First-principles data

HSE06 gives K2NiCl5 in I4mm a calculated VBM–CBM gap of 1.36 eV.
PBEsol+DMFT gives Sr<sub>2</sub>RuRhSi<sub>2</sub> in P-4m2 a calculated VBM–CBM gap of 0.00 eV.
r2SCAN+rVV10 predicts that C<sub>15</sub>H<sub>14</sub>O<sub>5</sub> in P-1 has a calculated VBM–CBM gap of 2.74 eV.
HSE06 predicts that Mn<sub>2</sub>TiV<sub>3</sub>(PO<sub>4</sub>)<sub>6</sub> in P1 has a calculated VBM–CBM gap of 1.79 eV.
HSE06 predicts that Rb4CeDy3S8 in R-3m (remark: 4f levels left out) has a calculated VBM–CBM gap of 2.82 eV.
HSE06 gives WTiSiGe<sub>3</sub> in C2 a calculated VBM–CBM gap of 0.00 eV.
HSE06 gives VRh2Cu in Ama2 a calculated VBM–CBM gap of 0.00 eV.
LDA gives Si2CGe in Cm (+1.5% biaxial strain in the (001) plane, other dimensions held) a calculated VBM–CBM gap of 0.00 eV.
HSE06 gives KLi<sub>2</sub>SiF<sub>8</sub> in P-1 a calculated VBM–CBM gap of 4.30 eV.
HSE06 predicts that KSe<sub>4</sub>S<sub>4</sub> in I-4 has a calculated VBM–CBM gap of 0.00 eV.
HSE06 predicts that SrAu2F8 in I-4 has a calculated VBM–CBM gap of 4.72 eV.
HSE06 gives HgCd<sub>4</sub>Se<sub>5</sub> in R3m a calculated VBM–CBM gap of 0.98 eV.
PBEsol gives Ti5IrGa2 in I4/mmm a calculated VBM–CBM gap of 0.00 eV.
mBEEF gives zinc-blende MgSe (+2.25% [001]/[110] shear strain) a calculated VBM–CBM gap of 3.72 eV. As measured, unstrained MgSe (zinc blende, F-43m) has a band gap of 4.05 eV (300 K).
r2SCAN-L gives SrLaAgAl in F-43m a calculated VBM–CBM gap of 0.00 eV.
LDA gives NiAu<sub>3</sub>In<sub>2</sub> in P-3m1 a calculated VBM–CBM gap of 0.00 eV.
HSE06 gives CuNiAlBr<sub>6</sub> in R3 a calculated VBM–CBM gap of 2.95 eV.
r2SCAN+U gives CuCr<sub>4</sub>O<sub>12</sub> in C2 a calculated VBM–CBM gap of 0.00 eV.
HSE06 predicts that CuMn5S8 in F-43m has a calculated VBM–CBM gap of 0.00 eV.
HSE06 gives BiIn<sub>2</sub>Se<sub>4</sub> in I4/m a calculated VBM–CBM gap of 1.53 eV.
r2SCAN+rVV10 predicts that VSe<sub>2</sub> in P2<sub>1</sub>/m has a calculated VBM–CBM gap of 0.00 eV.
HSE06 gives GeSi<sub>2</sub> in R-3m a calculated VBM–CBM gap of 1.05 eV.
r²SCAN gives La3Ag2Al9 in Immm a calculated VBM–CBM gap of 0.00 eV.
r²SCAN predicts that Sc<sub>4</sub>Ir<sub>7</sub>Sn<sub>6</sub> in Im-3m has a calculated VBM–CBM gap of 0.00 eV.
HSE06 predicts that RbRhNp<sub>2</sub>S<sub>4</sub> in Cmcm has a calculated VBM–CBM gap of 0.00 eV.
r²SCAN predicts that Mo<sub>3</sub>Ge<sub>2</sub> in P321 has a calculated VBM–CBM gap of 0.00 eV.
HSE06 gives BaCeN<sub>2</sub> in P6<sub>3</sub>/mmc a calculated VBM–CBM gap of 1.51 eV.
r2SCAN+rVV10 gives Ba2AsBr in R-3m a calculated VBM–CBM gap of 1.34 eV.
HSE06 gives Ag3UCl2F6 in C2/m a calculated VBM–CBM gap of 2.96 eV.
PBEsol+DMFT predicts that Sn<sub>2</sub>NbTe<sub>2</sub> in I4/mmm has a calculated VBM–CBM gap of 0.00 eV.
CAM-B3LYP gives vacancy-ordered double perovskite Cs<sub>2</sub>TeI<sub>6</sub> (geometry from r2SCAN plus rVV10 nonlocal correlation) a calculated VBM–CBM gap of 3.87 eV. As measured, it has an optical gap of 1.52 eV (optical).
GW (G0W0@PBEsol) gives GeBi4Te7 in P-3m1 a calculated VBM–CBM gap of 0.78 eV. When GeBi4Te7 (P-3m1) is measured, the band gap is 0.21 eV (electrical resistivity).